Simulation summary

La2AgGaSe5 [Cmc2_1, No. 36]; r2SCAN+rVV10; ΔE(VB1–VB2): 0.00 eV
NiMn10N8 [C2/m, No. 12]; r2SCAN meta-GGA; number of electrons in occupied 3d states per Ni atom: 8.6; centroid of the occupied Ni 3d PDOS (E_F = 0): -2.50 eV; number of electrons in occupied 3d states per Mn atom: 5.3; centroid of the occupied Mn 3d PDOS (E_F = 0): -3.71 eV; number of electrons in occupied 2p states per N atom: 4.4; centroid of the occupied N 2p PDOS (E_F = 0): -5.50 eV
K8Pb2O7(O2) [P1]; GW (G0W0@HSE06); computed band-gap energy: 4.31 eV
Tb3Sb2Te [C2/c, No. 15]; r2SCAN+rVV10, harmonic; RMS displacement of Te along one axis at 298 K (r2SCAN+rVV10): 0.0876 Å
LiBaMgAlGeN4 [I-4, No. 82]; an estimate of Ce³⁺'s light (PBEsol ΔSCF and a learned potential's force constants); estimated Stokes shift for trivalent cerium: 0.16 eV; estimated FWHM of each of the two Ce³⁺ emission bands at 300 K: 167 meV
antifluorite Na2Te(111) covered by body-centered cubic Na(111); r2SCAN+rVV10; minimum atom–atom distance between film and substrate: 3.18 Å; interface dipole potential step ΔV: 0.627 eV
Sr2ZrSe4 [Pbam, No. 55]; r2SCAN+rVV10; shortest Zr–Se distance: 2.65 Å; shortest Sr–Se distance: 3.02 Å
BaSr3Ir [P2_1, No. 4], (001) facet, terminated by BaSr over Ir; r2SCAN+rVV10; WF: 2.49 eV
BeCrO3 [Pmn2_1, No. 31]; r2SCAN meta-GGA; B_0: 237 GPa
Co2ZnSn4 [R-3m, No. 166]; r2SCAN meta-GGA (remark: metallic, and in good metals electrons carry most of the heat); K/μ: 2.05; speed of longitudinal sound waves: 4.39 km s⁻¹; S-wave velocity V_S: 2.39 km s⁻¹; mean acoustic wave velocity: 2.66 km s⁻¹; Debye characteristic temperature: 297 K; minimum lattice thermal conductivity: 0.71 W/mK
Na3RuO4 [C2/m, No. 12], at 300 K; r2SCAN meta-GGA; median free path of the heat carriers: 17 nm; median group velocity v_g of the heat carriers: 3.2 km s⁻¹; median τ_ph (heat carriers): 5.4 ps
FeCoP4 [P2/m, No. 10]; r2SCAN meta-GGA; C44: 108 GPa; C55: 191 GPa; C66: 193 GPa; C15: -3.4 GPa; C25: -4.2 GPa; C35: -1.2 GPa
Ra2CuAmO6 [I4/mmm]; r2SCAN shifted to the HSE06 gap; computed optical absorption onset relative to E_g: 0.03 eV; direct absorption onset at α = 10 μm⁻¹: 1.85 eV; absorption coefficient at 589 nm from direct transitions: 1.8 per μm; η_max of an ideal 0.5 μm thick solar cell (direct transitions only): 25.7 %
cesium nickel tribromide [P6_3/mmc, No. 194], (10-11) facet, terminated by 0.5 Br (out of 2 Br) over half a plane of Ni, 1.5 Br (out of 2 Br) and CsBr; r2SCAN+U+rVV10; computed surface band gap: 2.14 eV
bismuth(III) selenide [C2/m, No. 12], hole carriers; r2SCAN with spin–orbit coupling (remark: The undoped crystal's own electrons and holes change the coefficient by 10 μV/K or more up to 10¹⁹ per cm³ at 600 K and up to 10²⁰ at 900 K, and the second set's often at heavier doping and lower temperature too. Those values, of which some even have their sign reversed, hang on the gap, and on giving electrons and holes the same relaxation time. r2SCAN usually makes a gap too narrow. HSE06 gives these bands a gap of 0.57 eV); Seebeck coefficient (1e+18 cm⁻³ doping, 300 K): 563 μV/K; Seebeck coefficient (1e+19 cm⁻³ doping, 300 K): 368 μV/K; Seebeck coefficient (1e+20 cm⁻³ doping, 300 K): 190 μV/K; Seebeck coefficient (1e+21 cm⁻³ doping, 300 K): 61 μV/K
Ga2SiO5 [I41/amd]; r2SCAN meta-GGA; mass density: 4.76 g/cm³; energy relative to competing phases: 37 meV per atom; atomisation energy per atom: 5.43 eV atom⁻¹